Computed values

SrPtAs in Fdd2; PBEsol; atomic volume 22.6 A^3/atom
monoclinic Cs$_{3}$RbHFBr$_{2}$ in Pm, monoclinic; PBEsol; atomic volume 35.2 A^3/atom
tetragonal BaCaAsF in P4/nmm, tetragonal; r2SCAN+rVV10; atomic volume 26.2 A^3/atom
orthorhombic silver (Ag) in Amm2, orthorhombic, NSP calculation; r2SCAN+rVV10; atomic volume 17.2 A^3/atom; vs experiment: Ag (Fm-3m): volume = 16.87 Å³/atom (diffraction)
monoclinic Ir$_{7}$NiSnGe$_{3}$ in Cm, monoclinic; r²SCAN; atomic volume 14.6 A^3/atom
orthorhombic Ta$_{5}$Mo in Cmmm, orthorhombic; EAM (force field); atomic volume 17.6 A^3/atom
A-site-ordered perovskite BiCu$_{3}$Fe$_{4}$O$_{12}$; r²SCAN; atomic volume 9.8 A^3/atom
AgGaSiS4 in I-4; r²SCAN; atomic volume 22.1 A^3/atom
orthorhombic ScMg$_{2}$Rh$_{2}$ in Cmmm, orthorhombic; r²SCAN; atomic volume 17.9 A^3/atom
trigonal Y$_{2}$Au$_{6}$Al in P$\bar{3}$m1, trigonal; r²SCAN; atomic volume 20.0 A^3/atom
monoclinic Li$_{2}$Tl$_{3}$AgIn$_{6}$Se$_{12}$ in Cm, monoclinic; r2SCAN+rVV10; atomic volume 25.3 A^3/atom
YCuSi3 in P2/m; r²SCAN; atomic volume 17.0 A^3/atom
orthorhombic RbUMoO$_{6}$ in Imma, orthorhombic; r2SCAN+U; atomic volume 17.0 A^3/atom
AgMnI4 in I-4; r2SCAN+U+rVV10; atomic volume 36.5 A^3/atom
orthorhombic InGa$_{3}$PSb$_{3}$ in Pmm2, orthorhombic; PBEsol; atomic volume 27.6 A^3/atom
trigonal AgGaP$_{2}$Se$_{6}$ in P$\bar{3}$1c, trigonal, (0001)-plane biaxial strain: +0.5%; rev-vdW-DF2; atomic volume 23.7 A^3/atom; vs experiment: unstrained AgGaP2Se6 (P-31c): volume = 23.44 Å³/atom (diffraction)
orthorhombic ZrCoGe in Pnma, orthorhombic, (001)-plane biaxial strain: +1%; r²SCAN; atomic volume 15.5 A^3/atom
monoclinic Ba$_{3}$Zn$_{8}$Ga$_{3}$ in C2/m, monoclinic; r²SCAN; atomic volume 22.5 A^3/atom
hexagonal Au$_{2}$Sn$_{3}$In in P$\bar{6}$m2, hexagonal; HSE06 (remark: doubtful: it relaxed to a cell whose proportions differ from the given one's by over 8%); atomic volume 24.2 A^3/atom
Ta2N in P-31m, -1.5% biaxial strain in the (0001) plane; PBEsol; atomic volume 12.9 A^3/atom
monoclinic Co$_{4}$CuAl$_{12}$ in C2/m, monoclinic; r²SCAN; atomic volume 13.8 A^3/atom
rhombohedral niobium disulfide (NbS$_{2}$) in R$\bar{3}$m, rhombohedral; GFN1-xTB (tight binding); atomic volume 16.1 A^3/atom
hexagonal Ti$_{2}$Sn in P6$_{3}$/mmc, hexagonal; PET-MAD-S 1.6 (machine-learned potential); atomic volume 18.2 A^3/atom; vs experiment: volume = 17.81 Å³/atom (diffraction)
orthorhombic Nb$_{2}$GaSn$_{3}$ in Fdd2, orthorhombic; HSE06; atomic volume 21.6 A^3/atom